First-principles data

Ta₂CSb₂ (space group R-3m), niobium-for-tantalum substitution, 1 in every 14 substituted
functional: r2SCAN+D3(BJ)
lattice parameter a: 3.232 angstrom
c lattice constant: 32.18 angstrom
⟨d⟩ from the doped site to its 3 NNs: 2.217 angstrom
relative change in volume per atom: 0.089 %

Ba₂AgAuZn (space group P2₁/m)
functional: DFT-r2SCAN
unscreened intraband plasma energy: 2.46 eV
minimum Drude plasma frequency over polarization directions: 1.91 eV
lowest plasmon energy: 7.40 eV
−ε′/ε″ (633 nm): 0.69
solar absorptance at zero transmittance: 39 %
VLT (10 nm film): 43 %

Zr₃Sb(101) slab (space group I-4), outermost layer Zr, subsurface Sb
functional: DFT-r2SCAN
vacuum work function: 3.52 eV

Rh5Pt6Cu (space group Immm)
functional: DFT-r2SCAN
average Bader charge of Rh: 0.19 e
average Bader charge of Pt: -0.23 e
average Bader charge of Cu: 0.41 e

Dy2AlGe2 (space group P4/mbm)
functional: DFT-r2SCAN
reflectance at 450 nm: 56 %
reflectance at 550 nm: 55 %
reflectance at 633 nm: 54 %
reflectance at 650 nm: 54 %

LiIrF₅ (space group C2/c)
functional: DFT-r2SCAN
remark: Some of its fitted couplings may be false, so none of these values can be relied on
paramagnetic Curie–Weiss temperature: -5.8 K

barium disulfide (BaS₂) (space group C2/c), phosphorus-for-sulfur substitution, optimal growth conditions for forming the defect
functional: r2SCAN+rVV10 with HSE06 band edges
defect formation energy at the valence band maximum (q = +1): 2.79 eV
defect formation energy at the valence band maximum (q = 0): 3.25 eV
defect formation energy at the valence band maximum (q = -1): 4.79 eV

Ga₃Al₂P₄Sb (space group R3m), biaxial ε∥ = -2.25%, (11-20) plane
functional: DFT-r2SCAN
out-of-plane strain normal to (11-20): 1.413 %

zinc metasilicate ilmenite, biaxial ε∥ = +1%, (10-10) plane
functional: DFT-r2SCAN
cell volume per atom: 9.1 Å^3/atom
expt.: unstrained ZnSiO3 (C2/c): volume 11.05 Å³/atom (diffraction)

MnFe3Si4 (space group R3), (10-11) surface
functional: RPBE
remark: on the MnSi side of (10−11), next to Mn
DFT-RPBE energy of side-by-side H₂ dissociation products: -0.23 eV

Mo₆GeSi (space group Pm-3)
functional: DFT-r2SCAN
PDOS(EF) of molybdenum 4d orbitals per eV per atom of Mo: 0.53
PDOS(EF) of germanium 4s orbitals per eV per atom of Ge: 0.009
PDOS(EF) of germanium 4p orbitals per eV per atom of Ge: 0.11
PDOS(EF) of silicon 3p orbitals per eV per atom of Si: 0.10

ScPtGaAl (space group Cmc2₁)
functional: DFT-r2SCAN
reflectance at 450 nm: 48 %
reflectance at 550 nm: 53 %
reflectance at 633 nm: 57 %
reflectance at 650 nm: 57 %

NbSeO₅ (space group P1)
functional: r2SCAN and r2SCAN+rVV10
remark: signs depend on the cell's orientation
bare electronic contribution to r33: 0.86 pm/V
bare electronic contribution to r53: 0.94 pm/V
bare electronic contribution to r43: 1.12 pm/V
bare electronic contribution to r22: 1.49 pm/V
bare electronic contribution to r32: 0.92 pm/V
bare electronic contribution to r31: 0.92 pm/V

CuAu-ordered InGaP2 (space group P-4m2), +1% uniaxial strain along [001], other dimensions held
functional: GFN1-xTB (tight binding)
E(ε) − E(0): 0.774 meV atom⁻¹
applied uniaxial stress (σ > 0 for tension): 1.030 GPa

NbO on 3C-SiC(001)
functional: r2SCAN with HSE06 band edges
remark: this method failed its lab check
Schottky barrier to the conduction band: -0.25 eV
Schottky barrier to the valence band: 2.47 eV

Na2Ni2TeO6 (space group C2/m)
functional: r2SCAN+U
mh* along b: 3.6 m_0
hole mass along the a-axis: 20 m_0

Ba₃FeSn₂O₉ (space group P-3m1)
functional: r2SCAN+U
Ba 5p PDOS per atom integrated over occupied states: 5.9
band center ε_5p − EF of occupied Ba states: -10.29 eV
Fe 3d PDOS per atom integrated over occupied states: 5.6
band center ε_3d − EF of occupied Fe states: -5.72 eV
Sn 5s PDOS per atom integrated over occupied states: 0.6
band center ε_5s − EF of occupied Sn states: -6.88 eV

hexagonal WSe₂(0001)/hexagonal MoSe₂(0001) interface
functional: r2SCAN+rVV10
interfacial work of separation: 0.391 J m-2
shortest interatomic distance across the interface: 3.75 angstrom
dipole-induced potential shift at the interface: -0.0953 eV

Sc₄Rh₂CuZn (space group R-3m)
functional: DFT-r2SCAN
reflectance at 450 nm: 34 %
reflectance at 550 nm: 36 %
reflectance at 633 nm: 42 %
reflectance at 650 nm: 43 %

Sb₂Te (space group Cmcm)
functional: PBEsol + spin-orbit coupling
ωp: 7.4 eV
root-mean-square Fermi velocity: 1.05 ×10⁶ m/s
electron–phonon coupling-weighted log-average phonon energy ħω_log: 8.3 meV
coupling-weighted RMS phonon energy: 10 meV
λ⟨ω²⟩: 88 meV²
λ-weighted median phonon energy: 10 meV

hexagonal cesium copper trichloride (space group P6₁22)
functional: r2SCAN+rVV10
∂Eg/∂p: -122 meV/GPa
theoretical band gap volume deformation potential: 2.36 eV
theoretical dE_g^dir/d ln V: 2.09 eV
d ln M/d ln V: 0.11
B: 19.3 GPa
expt.: bulk modulus 17 GPa (distorted hexagonal perovskite, 300 K, synchrotron powder XRD in diamond anvil cell)

Zr₁₀Al₆O(0001) slab (space group P-31m), outermost layer a half layer of Zr₂O, subsurface Zr₃Al₃
functional: DFT-r2SCAN
directionally averaged tensile surface stress: 1.3 N/m

Pd₅AuSi (space group P4/mmm)
functional: DFT-r2SCAN
electric field gradient asymmetry η at the silicon nucleus: 0.00

CuAgZnGa (space group P4mm)
functional: DFT-r2SCAN
ΔHf: -0.01 eV atom⁻¹

VGa (space group Cmcm)
functional: PET-OMat-S (machine-learned potential)
cell volume per atom: 14.3 Å^3/atom

K4TlCl5 (space group I4/m)
functional: DFT-HSE06
theoretical bandgap: 4.98 eV

Cs2CuAsO4 (space group P21/m)
functional: r2SCAN + spin-orbit coupling
spin splitting ΔEVB: 0.00 meV
valence-band spin-splitting coefficient α: 0.00 eV Å
energy separation of the spin-split conduction bands: 0.00 meV
spin-splitting coefficient αCB: 0.00 eV Å

lithium orthovanadate (Li₃VO₄) (space group Pmn2₁)
functional: DFT-r2SCAN
V–O nearest-neighbor distance: 1.71 angstrom
Li–O nearest-neighbor distance: 1.94 angstrom

KBaHg₆ (space group P-6m2)
functional: DFT-r2SCAN
unscreened intraband plasma energy: 3.80 eV
minimum Drude plasma frequency over polarization directions: 3.56 eV
lowest plasmon energy: 2.22 eV
transparency bandwidth above the plasmon resonance: 0.00 eV
−ε′/ε″ (633 nm): 0.97
solar absorptance at zero transmittance: 39 %

In₄GeS₄ (space group Pa-3)
functional: DFT-r2SCAN
energy separation to the next conduction band at the CBM: 1.11 eV
minimum VB1–VB2 splitting over states near the VBM: 0.00 eV
mh* along the lightest direction: 1.34 m_0
maximum eigenvalue of the hole effective-mass tensor: 1.34 m_0
energy separation between the VBM and the opposite-spin valence band edge: 0.00 eV
separation ΔE between the top valence band and the next lower band at the hole band edge: 0.00 eV

AlW₄Se₈ (space group F-43m)
functional: DFT-r2SCAN
magnitude of the W spin magnetic moment with spin-orbit coupling: 0.14 μ_B
net spin moment with SOC: 0.89 μB per formula unit

ScMoC2 (space group P63/mmc)
functional: DFT (LDA)
density of states within about 0.2 eV of the Fermi energy: 0.648 states/eV per atom